Calculated properties

Ag2TaSbO6 (R-3) by r²SCAN → calculated electronic band gap 2.44 eV
C40 CrSi2 (P6222), (0001) surface, 6.4 Å film by GGA-PBE (remark: doubtful) → calculated electronic band gap 0.00 eV [experiment: bulk CrSi2 (P6222): band gap = 0.36 eV (single crystal, indirect, optical)]
antifluorite dipotassium telluride, +2% [001] uniaxial strain, lateral dimensions fixed by WC → calculated electronic band gap 2.25 eV
rutile SnO2 (P42/mnm), at 1.5 GPa by GGA-PBE → calculated electronic band gap 1.03 eV [experiment: SnO2 (P42/mnm): band gap = 3.5 eV (n-type electrode)]
CoI2 (I-43m) by r²SCAN+U → calculated electronic band gap 2.51 eV
CsSn$_2$F$_5$ (Imm2, No. 44) by HSE → calculated electronic band gap 4.40 eV
AlBNAs (R3m, No. 160), biaxial ε$_∥$ = +1.6%, (10$\bar{1}$0) plane by PBEsol+D3 → calculated electronic band gap 0.00 eV
ordered In$_{0.5}$Al$_{0.5}$P (P$\bar{4}$m2, No. 115), +1.6% [110] uniaxial strain by HSE → calculated electronic band gap 2.22 eV [experiment: In0.5Al0.5P (zincblende random alloy, F-43m): smallest direct gap = 2.6 eV (film, low-temperature optical absorption)]
Ge$_5$Te$_4$Br$_2$ (Cm, No. 8) by HSE → calculated electronic band gap 0.81 eV
hexagonal lanthanum oxysulphide by r²SCAN → calculated electronic band gap 3.39 eV
B2 ScRu (Pm-3m), -0.5% biaxial strain in the (001) plane by GGA-PBEsol → calculated electronic band gap 0.00 eV
Cd2SSe (P3m1), (11-20) surface, 6.3 Å film by DFT-LDA → calculated electronic band gap 1.85 eV
L12 scandium trialuminide (Pm$\bar{3}$m, No. 221) by PBE+D2 → calculated electronic band gap 0.00 eV
SbTeBr (Pnma) by r²SCAN+rVV10 → calculated electronic band gap 1.16 eV
CuGaGeS4 (I-4) by HSEsol → calculated electronic band gap 2.97 eV
Ti$_4$N$_4$SO (Cm, No. 8) by HSEsol → calculated electronic band gap 2.68 eV
K$_2$TeSe$_2$ (Cmc2$_1$, No. 36) by HSE → calculated electronic band gap 1.28 eV
KSbS$_2$ (Cc, No. 9) by DD-r²SCANH with spin-orbit coupling → calculated electronic band gap 2.68 eV [experiment: KSbS2 (C2/c): band gap = 1.67 eV (polycrystal, 300 K, database entry flagged as not calculated)]
BaTi$_2$SnO$_6$ (R3m, No. 160) by HSE → calculated electronic band gap 2.66 eV
Li$_9$SbAs$_2$ (I4/mmm, No. 139) by HSE → calculated electronic band gap 1.53 eV
Ta (Im-3m) by DFT-LDA → calculated electronic band gap 0.00 eV [experiment: band gap = 0 eV (a metal, no gap)]
YAlN$_2$ (P3m1, No. 156) by HSE06@PBE → calculated electronic band gap 2.90 eV
ZrOSe (P$\bar{3}$m1, No. 164) by HSE06+D3 → calculated electronic band gap 1.41 eV
ordered BeSe$_{0.5}$S$_{0.5}$ (P$\bar{4}$m2, No. 115), SL with (m, n) = (1, 1) by HSE06@PBE → calculated electronic band gap 3.36 eV
ordered Cs$_{0.5}$K$_{0.5}$TaS$_3$ (P3m1, No. 156) by HSE → calculated electronic band gap 0.89 eV
ordered Mg$_{0.5}$Zn$_{0.5}$O(110) slab (P4/mmm, No. 123), film thickness 6.4 Å by PBE+D3 → calculated electronic band gap 1.46 eV [experiment: Mg0.5Zn0.5O (alloy): band gap = 4.5 eV (film, metastable solid solution)]
TlGeIBr2 (Cm) by HSE → calculated electronic band gap 1.08 eV
ordered PbS$_{0.25}$Se$_{0.25}$Te$_{0.5}$ (P2/m, No. 10) by DFT-LDA → calculated electronic band gap 0.23 eV
La$_2$Sn$_2$O$_7$ (lanthanum stannate) (Fd$\bar{3}$m, No. 227) by r²SCAN → calculated electronic band gap 3.54 eV [experiment: band gap = 4.3 eV (pyrochlore)]
TlInBr$_4$Cl$_2$ (C2/m, No. 12) by HSE → calculated electronic band gap 2.66 eV
Li12Zn3Al3Sn2 (R3m) by r²SCAN → calculated electronic band gap 0.00 eV
Ca$_3$PdBr$_4$ (P$\bar{3}$m1, No. 164) by HSE → calculated electronic band gap 1.00 eV